Calculated properties

According to r²SCAN, TaNb2Ge2 (P4/mbm) has a density of 10.24 g/cm³, a mean distance to the nearest neighbour of 2.608 Å, a lattice constant a of 6.835 Å, a lattice constant c of 3.555 Å and a mean distance from Ge to its 9 nearest neighbours of 2.674 Å. In the lab, unstrained IrU (P21/c) shows a net moment of 0.25 μB/atom. According to PBEsol+SOC, IrU (P2_1/c) (uniaxial ε_[010] = +4.5%, ε_⊥ = 0) (remark: doubtful) has a net magnetic moment of 0.5 μB per atom. According to r²SCAN, Bi2LaO4Br (P4/mmm) has a field gradient Vzz (La) of -12.1 ×10²¹ V/m², a field gradient's asymmetry (La) of 0.00, a quadrupole coupling size (La) of 60.1 MHz, a highest NQR line (La) of 12.9 MHz, a field gradient Vzz (Bi) of -17.7 ×10²¹ V/m² and a field gradient's asymmetry (Bi) of 0.00. At the r²SCAN level, PdLi2NaCl6 (P1) shows a mean Bader charge (Na) of 0.88 e, a mean Bader charge (Li) of 0.92 e, a mean Bader charge (Pd) of 0.98 e and a mean Bader charge (Cl) of -0.62 e. At the r²SCAN level, CoLa2Ca2 (P4/mmm) shows a unscreened plasma energy of free electrons of 2.85 eV, a lowest plasmon of 9.91 eV, a plasmonic quality −ε1/ε2 at 633 nm of 0.12, a sunlight absorbed by an opaque piece of 40 %, a daylight through a 10 nm film of 30 % and a width of hyperbolic range of 0.00 eV. According to LDA (VWN), Sc3As2S (Immm) (-3% biaxial strain in the (100) plane) (remark: doubtful: the average over energy may be far from the value at the Fermi level itself, and can even change the other way) has a density of states within about 0.2 eV of the Fermi level of 0.304 states/eV per atom. At the r²SCAN level, ScCuCaTeS2 (Cmcm) shows a quadrupole coupling size (Cu) of 15.8 MHz, a highest NQR line (Cu) of 8.05 MHz, a field gradient Vzz (Sc) of 1.97 ×10²¹ V/m², a field gradient's asymmetry (Sc) of 0.45, a quadrupole coupling size (Sc) of 10.5 MHz and a highest NQR line (Sc) of 2.20 MHz. According to r²SCAN, recoil-free γ-ray resonance absorption by antimony-121 in Y2CSb (R-3m) has an isomer shift against InSb (Sb) of -0.35 mm/s, a quadrupole coupling (Sb) of 14.48 mm/s, a field gradient Vzz (Sb) of -33.0 ×10²¹ V/m² and a field gradient's asymmetry (Sb) of 0.00. At the r²SCAN+U level, Mn9Zn3O16 (P-4m2) (T = 300 K) shows a lattice thermal conductivity within one 100 nm grain (a) of 10 W/(m K), a lattice thermal conductivity within one 100 nm grain (b) of 10 W/(m K) and a lattice thermal conductivity within one 100 nm grain (c) of 4.6 W/(m K). According to HSE06 + spin-orbit coupling, barium monosilicide (Cmcm) has a undoped Seebeck coefficient (a, 300 K) of 4 μV/K, a undoped Seebeck coefficient (a, 600 K) of 7 μV/K, a undoped Seebeck coefficient (a, 900 K) of 6 μV/K, a undoped Seebeck coefficient (b, 300 K) of -36 μV/K, a undoped Seebeck coefficient (b, 600 K) of -72 μV/K and a undoped Seebeck coefficient (b, 900 K) of -101 μV/K. According to r²SCAN with HSE06 band edges, Si(B) in α-rhombohedral elemental boron (Wyckoff site 18h, x = 0.14, y = 0.86, z = 0.14) has a zero phonon line (hole capture at charge 0) of 1.12 eV, a relaxation energy (hole capture at charge 0) of 0.53 eV, a mean phonon energy (hole capture at charge 0) of 70 meV, a lower bound on the Huang Rhys factor (hole capture at charge 0) of 7.6, a classical barrier to nonradiative capture (hole capture at charge 0) of 0.16 eV and an emission peak if radiative (hole capture at charge 0) of 0.58 eV. At the TM level, La2Ba2O5 (P4/mmm) (at the lattice parameters of Ba2Y2O5) (remark: doubtful) shows a hole mass (harmonic mean over directions) of 1.072 m_e. According to HSE06 + spin-orbit coupling, InCuSrS3 (P2_1/m) has a undoped Seebeck coefficient (900 K) of -487 μV/K. According to r²SCAN, a HgAg2GeS4(101) slab (I-42m) (terminated by a half layer of Hg, with S beneath) has an outer atoms move out from slab middle (Hg) of -1.15 Å. According to r²SCAN, a-Hf0.7B0.3O1.85/GaP (remark: a learned potential made the glass; this method failed its lab check) has an insulator density of 7.058 g/cm³ and an insulator's optical permittivity of 3.530. According to r²SCAN+rVV10, AgSb3 (R-3m) has a states at the Fermi level of 0.48 per eV per atom. At the HSE level, Cd2Hg2MgSe5 (I-4m2) shows a calculated band gap of 1.0 eV. According to r²SCAN, lanthanum oxysulphide (P6_3/mmc) has a highest phonon frequency of 517 cm-1, a mean phonon frequency of 234 cm-1, a Debye temperature of the mean phonon frequency of 449 K, a widest phonon gap of 0 cm-1, a zero point energy of 43.6 meV/atom and an isochoric specific heat at 298 K of 0.322 J/(g K). At the r²SCAN level, a Cu3AsSe2S2(210) slab (C2) shows a surface energy of 0.3 J/m². According to r²SCAN, Pd2Sr3Si4 (C2/m) has an elastic constant (C11) of 102 GPa, an elastic constant (C12) of 47.5 GPa, an elastic constant (C13) of 50.0 GPa, an elastic constant (C22) of 137 GPa, an elastic constant (C23) of 54.1 GPa and an elastic constant (C33) of 115 GPa. According to r²SCAN+rVV10 shifted to the HSE06 gap, C12H13BF2O4 (P-1) has a refractive index at long wavelengths of 1.76, an electronic permittivity of 3.11, a refractive index at 589 nm of 1.86, a birefringence at long wavelengths of 0.559, a birefringence at 589 nm of 0.742 and an onset of direct absorption at 1 per μm of 3.52 eV. According to HSE, O(i) in amorphous Si40N40O20 (avg. over sites, E_F = 0 at the VBM, O2 molecule reference) (remark: this method failed its lab check in oxides; a learned potential made the glass; the carrier often lies away from the defect) has a formation energy (charge +1) of -1.21 eV. According to r²SCAN, a self-localized electron in K2ZrB2O6 (R-3m) has a trapping energy of 0.34 eV, a level below conduction band of 1.29 eV and a distortion energy of 0.95 eV. According to PET-OMat-S (machine-learned potential), W2Pd2TiHf (Imm2) (ε_[010] = +0.75%, uniaxial) has a lowest optical phonon at the zone centre (negative if imaginary) of -29.85 cm⁻¹.